Simulation summary

Q: What does r2SCAN+rVV10 give for RePt3O6 (Cmmm)?
A: The ΔE_f is -0.60 eV/atom.

Task: estimate the r2SCAN+U+rVV10 result for Rb4LiMn3Br12 (Im-3m).
Answer: local magnetic moment on Mn 4.39 μB

Task: estimate the r2SCAN, against HSE06's band edges result for Cr substituting for In in calcium ferrite-type strontium indium oxide.
Answer: donor energy level below the bottom of the conduction band 1.68 eV and energy separation between the deepest defect level and the nearest band edge 1.68 eV

Task: estimate the r2SCAN result for Sc4AsTe2S (P2/m).
Answer: ΔE_f -1.60 eV/atom

Task: estimate the r2SCAN result for a (100)-oriented surface of YOF (yttrium oxide fluoride) (Pnma) (terminated by F over Y).
Answer: E_surf 1.14 J/m²

Task: estimate the r2SCAN with spin–orbit coupling result for BiNbO4 (C2/c).
Answer: valence-band spin splitting 0.00 meV, spin-splitting coefficient α_VB 0.00 eV Å, CB spin splitting 0.00 meV and coefficient α of the linear-in-k spin splitting in the conduction band 0.00 eV Å

Task: estimate the r2SCAN+rVV10 shifted to the HSE06 gap result for RbLaSe2 (P6_3/mmc).
Answer: static refractive index n(0) 2.22, high-frequency dielectric constant ε_∞ 4.94, n(589 nm) 2.36, birefringence in the long-wavelength limit 0.110, refractive-index anisotropy at 589 nm 0.144 and Abbe number V_d 11

Task: estimate the r2SCAN+rVV10 result for Nb4WSe10 (R3m).
Answer: shear modulus of elasticity 27.6 GPa, Young's modulus of elasticity 69.1 GPa, Poisson's ratio 0.25, crystallographic density D_x 6.75 g/cc, bulk modulus under hydrostatic loading 36.3 GPa and universal elastic anisotropy index 3.9

Measurements on undoped TiS3 (P21/m) find a band gap of 0.9 eV (77 K, photocurrent spectroscopy).
Task: estimate the HSE06 result for Ni substituting for S (site 3 of 3) in TiS3 (titanium trisulphide) (P2_1/m) (1 in every 24 substituted).
Answer: theoretical widest gap in the density of states around E_F 1.283 eV and theoretical HOMO-LUMO gap 1.283 eV

Task: estimate the r2SCAN+rVV10 result for CaMgTe2 (R-3m).
Answer: E_above_hull 34 meV/atom, cohesive energy 3.70 eV/atom, crystallographic density D_x 4.59 g/cc and SOC-corrected formation energy -1.435 eV/atom

Task: estimate the r2SCAN+U result for CaBiFeO4 (Pnma).
Answer: largest atom-resolved magnetic moment 3.69 μB, net magnetization 0.00 T and min(E_non-FM) − E_FM -5.1 meV per magnetic atom

Q: What does r2SCAN give for HfOsP (P-62m)?
A: The absorption cross section per unit volume of a small sphere in water from 400 to 700 nm is 9.4 μm²/μm³ and the absorption cross section per unit volume of a small sphere in water from 700 to 1350 nm is 5.2 μm²/μm³.

Q: What does HSE06 give for Cr2O2BrF (Pmm2)?
A: The largest unsigned sphere-projected magnetic moment among chromium sites is 2.50 μB.

Task: estimate the LDA result for PtPb3Bi (P4_2/mnm).
Answer: electronic density of states near the Fermi level (within about 0.4 eV) 0.437 states/eV per atom

Q: What does r2SCAN give for Ba2MgAu4Sn3 (P-4m2)?
A: The cell volume per atom is 25.9 Å³ per atom.

Q: What does r2SCAN with spin–orbit coupling give for Ge4Se3S (Pmn21) (remark: The undoped crystal's own electrons and holes change the coefficient by 10 μV/K or more up to 10¹⁸ per cm³ at 900 K, and the second set's often at heavier doping and lower temperature too. Those values hang on the gap, and on giving electrons and holes the same relaxation time. r2SCAN usually makes a gap too narrow. HSE06 gives these bands a gap of 1.11 eV)?
A: The ratio of electrical conductivity to relaxation time at 600 K without doping is 0.0016 ×10¹⁸ per Ω m s and the ratio of electrical conductivity to relaxation time at 900 K without doping is 0.063 ×10¹⁸ per Ω m s.